Computed values

- SrBiO2F [P21/m]: DFT (r2SCAN) (remark: without LO-TO splitting) highest phonon wavenumber at q = 0 (without LO–TO splitting) 626 cm^-1
- orthorhombic Zn<sub>2</sub>TaN<sub>3</sub> [No. 36]: DFT (PBEsol) volume per atom 12.5 A^3/atom
- Mn2Si [Immm]: DFT (r2SCAN) (remark: metallic, and in good metals electrons carry most of the heat) Pugh's ductility index (B/G) 1.33, P-wave velocity V<sub>P</sub> 5.45 km s⁻¹, transverse speed of sound 3.34 km s⁻¹, v<sub>m</sub> 3.69 km s⁻¹, Debye temperature 471 K, minimal lattice thermal conductivity (k<sub>min</sub>) 1.2 W m-1 K-1
- glassy Sn<sub>0.35</sub>Zn<sub>0.35</sub>In<sub>0.3</sub>O<sub>x</sub>: r2SCAN with HSE06's shift (remark: a learned potential made the glass) index of refraction at 633 nm 2.090
- Dy3NiGaS7 [P63]: r2SCAN shifted to the HSE06 gap RI (long-wavelength limit) 2.50, high-frequency dielectric constant ε<sub>∞</sub> 6.25, index of refraction at 589 nm 2.63, double refraction at long wavelengths 0.046, optical birefringence at 589 nm 0.075, reciprocal dispersive power 13
- rhombohedral RbEuO<sub>2</sub> [No. 166]: DFT (r2SCAN) mean Bader basin volume V<sub>Bader</sub> of Rb 23.9 Å^3, mean Bader basin volume V<sub>Bader</sub> of Eu 15.8 Å^3, mean Bader basin volume V<sub>Bader</sub> of O 16.1 Å^3
- cubic BeS (110) on SiO<sub>2</sub> (110) (I-42d): r2SCAN+rVV10 with HSE06 band edges valence band offset (BeS relative to SiO<sub>2</sub>) 2.46 eV, conduction band offset (BeS relative to SiO<sub>2</sub>) -1.29 eV
- tetragonal MnHfN<sub>2</sub> [No. 141]: DFT (r2SCAN) Pugh's ductility index (B/G) 1.47, P-wave velocity V<sub>P</sub> 6.21 km s⁻¹, transverse speed of sound 3.71 km s⁻¹, v<sub>m</sub> 4.11 km s⁻¹, Debye temperature 545 K, minimal lattice thermal conductivity (k<sub>min</sub>) 1.5 W m-1 K-1
- monoclinic BaHfAs<sub>2</sub>O<sub>8</sub> [No. 12]: mBEEF (remark: doubtful) average electron effective mass 0.90 m0
- glassy S<sub>0.73</sub>As<sub>0.27</sub>: r2SCAN+rVV10 (remark: a learned potential made the glass) ρ 2.75 g/cc
- paraelectric tin thiohypodiphosphate: r2SCAN+rVV10 formation energy -0.42 eV atom⁻¹
- (NH4)2PaF7 [P21/c]: r2SCAN+rVV10 hole eff. mass (b direction) 4.6 m0, hole effective mass at 6° from the a axis 8.1 m0
- rhombohedral MgZr(BO<sub>3</sub>)<sub>2</sub> [No. 148]: DFT (r2SCAN) mean Bader basin volume V<sub>Bader</sub> of Mg 4.8 Å^3, mean Bader basin volume V<sub>Bader</sub> of Zr 10.0 Å^3, mean Bader basin volume V<sub>Bader</sub> of B 1.5 Å^3, mean Bader basin volume V<sub>Bader</sub> of O 13.5 Å^3
- tetragonal YPd<sub>7</sub>Si<sub>2</sub> [No. 139]: DFT (r2SCAN) electron occupation of the 4d subshell per yttrium atom 2.0, centre of gravity of the occupied Y 4d states with respect to the Fermi energy -3.01 eV, electron occupation of the 4d subshell per palladium atom 9.3, centre of gravity of the occupied Pd 4d states with respect to the Fermi energy -3.45 eV, electron occupation of the 3p subshell per silicon atom 2.7, centre of gravity of the occupied Si 3p states with respect to the Fermi energy -4.49 eV
- BaFe2As2 [I4/mmm]: DFT (r2SCAN) d(log moment)/d(log volume) 0.45, bulk modulus B 59.3 GPa; vs expt.: bulk modulus = 65.7 GPa (tetragonal ThCr2Si2-type, 300 K, high-pressure synchrotron powder XRD)
- monoclinic K<sub>2</sub>LaHoS<sub>4</sub> [No. 10]: r2SCAN+rVV10 formation energy -2.19 eV atom⁻¹
- monoclinic MnTi<sub>2</sub>S<sub>4</sub> [No. 12]: DFT (r2SCAN) Mn magnetic moment 4.10 Bohr magnetons, Ti magnetic moment -0.57 Bohr magnetons
- tetragonal Rb<sub>3</sub>Mn<sub>2</sub>Br<sub>7</sub> [No. 139]: r2SCAN+U+rVV10 principal component of the electric field gradient at the manganese site -0.93 ×10²¹ V/m², (V<sub>xx</sub> − V<sub>yy</sub>)/V<sub>zz</sub> at the Mn site 0.00, Mn NQCC (absolute value) 7.44 MHz, highest-frequency Mn NQR line 2.23 MHz
- In5Ga2 [P4/mbm]: DFT (r2SCAN) In 5s partial density of states at the Fermi level per eV per In atom 0.10, In 5p partial density of states at the Fermi level per eV per In atom 0.32, Ga 4s partial density of states at the Fermi level per eV per Ga atom 0.13, Ga 4p partial density of states at the Fermi level per eV per Ga atom 0.29
- rhombohedral AgScSeS [No. 160], p-type transport: r2SCAN + spin-orbit coupling highest power factor normalised by the relaxation time at room temperature 6.7 ×10¹⁰ W/(m K² s), highest power factor normalised by the relaxation time at 600 K 22 ×10¹⁰ W/(m K² s), highest power factor normalised by the relaxation time at 900 K 40 ×10¹⁰ W/(m K² s)
- rhombohedral silicon phosphide [No. 160]: rVV10 lowest optical phonon frequency at Γ (imaginary shown as negative) 106.5 cm^-1
- orthorhombic iron oxychloride [No. 59]: DFT (r2SCAN) calculated band-gap energy 1.33 eV; vs expt.: band gap = 1.9 eV
- Cs3NaPb4 [Cmcm], at 300 K: DFT (r2SCAN) a-axis lattice thermal conductivity 0.19 W m-1 K-1, κ<sub>L</sub>,b 0.16 W m-1 K-1, κ<sub>L</sub>,c 0.19 W m-1 K-1
- monoclinic ordered NiGe<sub>0.75</sub>Si<sub>0.25</sub> [No. 11], at a temperature of 300 K: DFT (r2SCAN) 100 × F<sub>cubic</sub>/F<sub>harmonic</sub> at classical thermal displacements 20, % of heat-carrying phonon scattering from 4ph processes 4, wave-like tunneling share of κ<sub>L</sub> in percent 5